DFT results

Fe2Pd3Cu3 (space group No. 71) | r²SCAN (remark: metallic, and in good metals electrons carry most of the heat) | bulk over shear modulus 3.33 | longitudinal sound speed 4.91 km/s | transverse sound speed 2.27 km/s | mean sound speed 2.56 km/s | Debye temperature 324 K | minimum lattice thermal conductivity 0.95 W/(m K)
Tl2SrPaBr8 (space group No. 10) | r2SCAN+rVV10 | energy of formation -1.6 eV per atom
LiNiO2 (space group No. 15) | MS-PBEl | net moment 0.2 μB per atom
C7H8AgN5O3 (space group P-1) | r2SCAN+rVV10 | electrons per atom (filled shells, N 2p) 3.0 | band centre from the valence band top (filled shells, N 2p) -5.97 eV | electrons per atom (filled shells, H 1s) 0.6 | band centre from the valence band top (filled shells, H 1s) -5.97 eV
CaPbCu2F8 (space group No. 82) | r²SCAN | electron mass (in the ab plane) 30 m_e | electron mass (along c) 15 m_e
CsNa2YCl6 (space group No. 146) | r2SCAN+D3(BJ)-ATM (remark: without LO-TO splitting) | top optical phonon 271 cm⁻¹
Ba4PtO6 (space group No. 167), temp. 300 K | r²SCAN | cubic forces at classical thermal displacements percent of harmonic 18 | four phonon percent of heat carrying phonons scattering 5 | tunnelling percent of conductivity 11
PbO/HfS2 bilayer | r2SCAN+rVV10 with HSE06 band edges (remark: unreliable, as it has next to no gap; this method failed a lab check: barrier for holes) | hole barrier from the lower sheet into the upper -1.14 eV
RbK5Bi2 (space group No. 156) | r2SCAN+rVV10 | energy above hull 11 meV/atom | cohesive energy 1.82 eV/atom | density 3.22 g/cm³ | formation energy with spin-orbit coupling -0.496 eV/atom
Ra2SrSe3 (space group No. 164), radium vacancy defect | r2SCAN+rVV10 with HSE06 band edges | zero phonon line (electron capture at charge -1) 1.98 eV | relaxation energy (electron capture at charge -1) 0.45 eV | mean phonon energy (electron capture at charge -1) 13 meV | lower bound on the Huang Rhys factor (electron capture at charge -1) 35.5 | classical barrier to nonradiative capture (electron capture at charge -1) 1.28 eV | emission peak if radiative (electron capture at charge -1) 1.53 eV
Pd6CuIn5 (space group No. 71) | r²SCAN | volume 17 Å³ per atom
Sr12Al14O33 (space group I-4) | r²SCAN | largest electrons' part of the Pockels coefficient 0.16 pm/V
TlAg2NiF8 (space group No. 10) | r2SCAN+U shifted to the HSE06 gap | refractive index at long wavelengths 2.83 | electronic permittivity 8.02 | refractive index at 589 nm 1.84 | birefringence at long wavelengths 2.335 | birefringence at 589 nm 0.920 | onset of direct absorption at 1 per μm 0.51 eV
SrCa2YS4 (space group No. 10) | r²SCAN | reflectance (450 nm) 10 % | reflectance (550 nm) 6 % | reflectance (633 nm) 3 % | reflectance (650 nm) 3 %
amorphous O60Sr20Ti20, zirconium-for-titanium substitution, site-averaged | HSE06 (remark: this method missed its lab check; a learned potential made the glass; only 3 of 6 sites gave a value) | vertical level above valence band (charge +1 to 0) 2.59 eV | vertical level below conduction band (charge +1 to 0) 2.15 eV
Lu3Rh2In3 (space group P-62m) | r²SCAN | density 10.38 g/cm³ | energy above competing phases 32 meV/atom | cohesive energy 4.64 eV/atom | states at Fermi level 0.40 per eV per atom
Na2CuAsS4 (space group I-4) | HSE06 | computed band gap 2.4 eV
Cs2RbBi2Br9 (space group No. 150) | r2SCAN+rVV10 | mean Bader charge (Cs) 0.87 e | mean Bader charge (Rb) 0.89 e | mean Bader charge (Bi) 1.48 e | mean Bader charge (Br) -0.62 e
rock-salt YSb (space group No. 225) | HSE06 | isotropic shear modulus 40.2 GPa | isotropic Young's modulus 99.7 GPa | isotropic Poisson's ratio 0.240 | elastic constant C11 154 GPa | elastic constant C12 19.1 GPa | elastic constant C13 19.1 GPa
VTaO4 (space group I-4m2), neutral V vacancy, 30-atom cell, from the pure elements | GGA-PBEsol | defect formation energy 1.9 eV
In3Al2P2Sb3 (space group No. 160) | PET-MAD-S 1.6 (machine-learned potential) | lowest optical phonon at the zone centre (negative if imaginary) 27.09 cm⁻¹
thoreaulite (SnTa2O6), interstitial tantalum | HSE06 | transition level above valence band (+5/+4) 1.83 eV | transition level below conduction band (+5/+4) 1.20 eV | transition level above valence band (+4/+3) 1.91 eV | transition level below conduction band (+4/+3) 1.12 eV | transition level above valence band (+3/+1) 2.41 eV | transition level below conduction band (+3/+1) 0.62 eV
PdPb2 (space group I4/mcm) | revPBE | lattice constant a 7.076 Å | lattice constant c 5.991 Å [measured: a = 6.863, c = 5.84 Å (powder XRD)]
rhombohedral LaAlO3 (space group No. 167), calcium-for-lanthanum substitution paired with an aluminum vacancy defect | HSE06 (remark: the host may rearrange around Ca_La–v_Al(+1); a lower state of Ca_La–v_Al(+1) may be missing; a level of Ca_La–v_Al may be missing) | net spin moment (charge +1) 1 μB
CaO3 (space group No. 41) | r²SCAN | rms displacement at 298 K (Ca, a) 0.106 Å | rms displacement at 298 K (Ca, b) 0.097 Å | rms displacement at 298 K (Ca, c) 0.093 Å | rms displacement at 298 K (O, a) 0.123 Å | rms displacement at 298 K (O, b) 0.107 Å | rms displacement at 298 K (O, c) 0.104 Å
Y3GaO6 (space group No. 36) | r²SCAN (remark: without LO-TO splitting) | top optical phonon 676 cm⁻¹
Sr2CaAg6, (10-10) slab, ~7 Å thick ({11-20} of the parent hexagonal lattice), outermost Ag replaced by Cu | LDA (remark: doubtful: the k-mesh, or the interpolation on it, may be too coarse) | work function 3.4 eV
Rb3As (space group No. 194), conduction electrons | HSE06+SOC | Seebeck coefficient at 600 K (doping 1e+18 per cm³) -259 μV/K | Seebeck coefficient at 600 K (doping 1e+19 per cm³) -166 μV/K | Seebeck coefficient at 600 K (doping 1e+20 per cm³) -57 μV/K
CaMgO2 (space group P3121) | GGA-PBEsol (remark: without LO-TO splitting) | top optical phonon 622 cm⁻¹
AgBiMo4O14 (space group No. 79) | HSE06 | computed least direct gap 4.03 eV | computed band gap with spin-orbit coupling 3.64 eV | computed least direct gap with spin-orbit coupling 3.64 eV
RbGa2Bi2 (space group I4/mmm) | r2SCAN+rVV10 | width of hyperbolic range 0.70 eV | mean interband ε2 from 800 to 2500 nm 3.3
Hf2TiC3 (space group No. 164) | r²SCAN | percent change of axes for 1 percent of volume (a) 0.34 | percent change of axes for 1 percent of volume (c) 0.33